Calculated properties

SrVO3 [I4/mcm, tetragonal] by r2SCAN+U -> maximum atomic magnetic moment μ_max 0.74 Bohr magnetons, saturation magnetization 0.00 T, energetic preference for ferromagnetism over the lowest-lying alternative ordering -11 meV per magnetic atom
NbV3O6 [R32, rhombohedral] by r2SCAN+U (remark: the magnetic order is undecided) -> maximum atomic magnetic moment μ_max 2.02 Bohr magnetons, saturation magnetization 0.00 T, energetic preference for ferromagnetism over the lowest-lying alternative ordering -73 meV per magnetic atom
Ni3Sb4O6F6 [I-43m, cubic] by r2SCAN+U -> maximum atomic magnetic moment μ_max 1.73 Bohr magnetons, saturation magnetization 0.00 T, energetic preference for ferromagnetism over the lowest-lying alternative ordering -53 meV per magnetic atom
ThPa3Sb5 [P6_3/mcm, hexagonal] by r2SCAN+rVV10 -> maximum atomic magnetic moment μ_max 1.17 Bohr magnetons, saturation magnetization 0.22 T, absolute value of the spin polarization at EF 90 %, energetic preference for ferromagnetism over the lowest-lying alternative ordering 23 meV per magnetic atom
NiRhF4 [C2/m, monoclinic] by r2SCAN+U -> maximum atomic magnetic moment μ_max 1.72 Bohr magnetons, saturation magnetization 0.00 T, energetic preference for ferromagnetism over the lowest-lying alternative ordering -17 meV per magnetic atom
GdC6 [R-3m, rhombohedral] by r2SCAN -> maximum atomic magnetic moment μ_max 7.02 Bohr magnetons, saturation magnetization 0.00 T, absolute value of the spin polarization at EF 0.0 %, energetic preference for ferromagnetism over the lowest-lying alternative ordering -27 meV per magnetic atom
CsNb3Se6 [P6_322, hexagonal] by r2SCAN -> maximum atomic magnetic moment μ_max 0.41 Bohr magnetons, saturation magnetization 0.00 T, absolute value of the spin polarization at EF 0.0 %, energetic preference for ferromagnetism over the lowest-lying alternative ordering 0.0 meV per magnetic atom
NaLiV2Cl6 [R3, rhombohedral] by r2SCAN -> maximum atomic magnetic moment μ_max 2.46 Bohr magnetons, saturation magnetization 0.00 T, energetic preference for ferromagnetism over the lowest-lying alternative ordering -12 meV per magnetic atom
Tl2FeAlO4 [I-4, tetragonal] by r2SCAN+U -> maximum atomic magnetic moment μ_max 3.80 Bohr magnetons, saturation magnetization 0.00 T, energetic preference for ferromagnetism over the lowest-lying alternative ordering -4 meV per magnetic atom
NiF3 [R-3, rhombohedral] by r2SCAN -> maximum atomic magnetic moment μ_max 1.57 Bohr magnetons, saturation magnetization 0.27 T, energetic preference for ferromagnetism over the lowest-lying alternative ordering 12.1 meV per magnetic atom
MnNi3H [P6_3/mmc, hexagonal] by r2SCAN -> maximum atomic magnetic moment μ_max 3.70 Bohr magnetons, saturation magnetization 1.32 T, absolute value of the spin polarization at EF 52 %, energetic preference for ferromagnetism over the lowest-lying alternative ordering 49.7 meV per magnetic atom
Li11Co2N7 [P1, triclinic] by r2SCAN -> maximum atomic magnetic moment μ_max 1.21 Bohr magnetons, saturation magnetization 0.00 T, energetic preference for ferromagnetism over the lowest-lying alternative ordering -17.2 meV per magnetic atom
NaU2O2Br6 [Immm, orthorhombic] by r2SCAN+rVV10 -> maximum atomic magnetic moment μ_max 1.27 Bohr magnetons, saturation magnetization 0.00 T, energetic preference for ferromagnetism over the lowest-lying alternative ordering -9 meV per magnetic atom
LiU2O6 [R3] by r2SCAN+U (remark: the magnetic order is undecided) -> maximum atomic magnetic moment μ_max 0.90 Bohr magnetons, saturation magnetization 0.09 T, energetic preference for ferromagnetism over the lowest-lying alternative ordering -0.1 meV per magnetic atom
Gd2C2I [C2/m, monoclinic] by r2SCAN -> maximum atomic magnetic moment μ_max 6.90 Bohr magnetons, saturation magnetization 0.00 T, absolute value of the spin polarization at EF 0.0 %, energetic preference for ferromagnetism over the lowest-lying alternative ordering -12 meV per magnetic atom
Fe3NiBeSi3 [R3, rhombohedral] by r2SCAN -> maximum atomic magnetic moment μ_max 1.55 Bohr magnetons, saturation magnetization 0.57 T, absolute value of the spin polarization at EF 67 %, energetic preference for ferromagnetism over the lowest-lying alternative ordering 29 meV per magnetic atom
RbV2O5 [P1, triclinic] by r2SCAN+U (remark: the magnetic order is undecided) -> maximum atomic magnetic moment μ_max 1.47 Bohr magnetons, saturation magnetization 0.03 T, energetic preference for ferromagnetism over the lowest-lying alternative ordering -2 meV per magnetic atom
Fe2NiAl [P42/mmc] by r2SCAN -> maximum atomic magnetic moment μ_max 2.90 Bohr magnetons, saturation magnetization 1.36 T, absolute value of the spin polarization at EF 48 %, energetic preference for ferromagnetism over the lowest-lying alternative ordering 114 meV per magnetic atom; vs experiment: Fe2NiAl (inverse Heusler, Hg2CuTi type, F-43m): saturation moment per atom 1.115 μB (SQUID magnetometry)
Ba4MnO5 [Pmmn, orthorhombic] by r2SCAN -> maximum atomic magnetic moment μ_max 3.91 Bohr magnetons, saturation magnetization 0.00 T, energetic preference for ferromagnetism over the lowest-lying alternative ordering -81 meV per magnetic atom
Sr2Co2O5 [Amm2, orthorhombic] by r2SCAN+U -> maximum atomic magnetic moment μ_max 2.82 Bohr magnetons, saturation magnetization 0.00 T, energetic preference for ferromagnetism over the lowest-lying alternative ordering -107 meV per magnetic atom; vs experiment: SrCoO2.5 (Ima2): ordered moment 3.12 μB (for Co, give or take 0.13, the larger of two, on the octahedral site, at 10 K, by neutron diffraction, on a powder)
Mn2WF7 [C2/m] by r2SCAN+U -> maximum atomic magnetic moment μ_max 4.13 Bohr magnetons, saturation magnetization 0.00 T, energetic preference for ferromagnetism over the lowest-lying alternative ordering -9 meV per magnetic atom
SmCo2Ni2Sb [Cmmm, orthorhombic] by r2SCAN (remark: 4f moments left out) -> maximum atomic magnetic moment μ_max 1.92 Bohr magnetons, saturation magnetization 0.57 T, absolute value of the spin polarization at EF 44 %, energetic preference for ferromagnetism over the lowest-lying alternative ordering 13 meV per magnetic atom
K2LiMoCl6 [R3, rhombohedral] by r2SCAN+U+rVV10 (remark: the magnetic order is undecided) -> maximum atomic magnetic moment μ_max 2.12 Bohr magnetons, saturation magnetization 0.05 T, energetic preference for ferromagnetism over the lowest-lying alternative ordering -49 meV per magnetic atom
inverse spinel Li2NiF4 [P4_122, tetragonal] by r2SCAN (remark: the magnetic order is undecided) -> maximum atomic magnetic moment μ_max 1.71 Bohr magnetons, saturation magnetization 0.00 T, energetic preference for ferromagnetism over the lowest-lying alternative ordering 0.0 meV per magnetic atom
CdI2-type VCl2 [P-3m1] by HSE06 -> maximum atomic magnetic moment μ_max 2.49 Bohr magnetons, saturation magnetization 0.00 T
Li2Ni3F8 [R-3m, rhombohedral] by r2SCAN+U (remark: the magnetic order is undecided) -> maximum atomic magnetic moment μ_max 1.74 Bohr magnetons, saturation magnetization 0.48 T, energetic preference for ferromagnetism over the lowest-lying alternative ordering 0.0 meV per magnetic atom
Ba2AgFeO5 [P4/mmm] by r2SCAN -> maximum atomic magnetic moment μ_max 3.22 Bohr magnetons, saturation magnetization 0.00 T, absolute value of the spin polarization at EF 0.0 %, energetic preference for ferromagnetism over the lowest-lying alternative ordering -38.6 meV per magnetic atom
GdScGe [Pnma, orthorhombic] by r2SCAN -> maximum atomic magnetic moment μ_max 7.44 Bohr magnetons, saturation magnetization 1.48 T, absolute value of the spin polarization at EF 67 %, energetic preference for ferromagnetism over the lowest-lying alternative ordering 72 meV per magnetic atom; vs experiment: GdScGe (I4/mmm): saturation moment per atom 2.467 μB (magnetization at 70 kOe)
NbVO4 [P-421m] by r2SCAN+rVV10 -> maximum atomic magnetic moment μ_max 1.45 Bohr magnetons, saturation magnetization 0.00 T, energetic preference for ferromagnetism over the lowest-lying alternative ordering -3 meV per magnetic atom
layered LiFeO2 [R-3m] by r2SCAN+U -> maximum atomic magnetic moment μ_max 4.00 Bohr magnetons, saturation magnetization 0.00 T, energetic preference for ferromagnetism over the lowest-lying alternative ordering -3 meV per magnetic atom; vs experiment: LiFeO2 (tetragonal, I41/amd): ordered moment 4.5 μB (for Fe, 77 K)
Li3MgNi4O8 [P-1, triclinic] by r2SCAN -> maximum atomic magnetic moment μ_max 1.56 Bohr magnetons, saturation magnetization 0.09 T, energetic preference for ferromagnetism over the lowest-lying alternative ordering -73 meV per magnetic atom
Sr2TaMoO6 [I4/m, tetragonal] by HSE06 -> maximum atomic magnetic moment μ_max 1.57 Bohr magnetons, saturation magnetization 0.00 T, energetic preference for ferromagnetism over the lowest-lying alternative ordering -74 meV per magnetic atom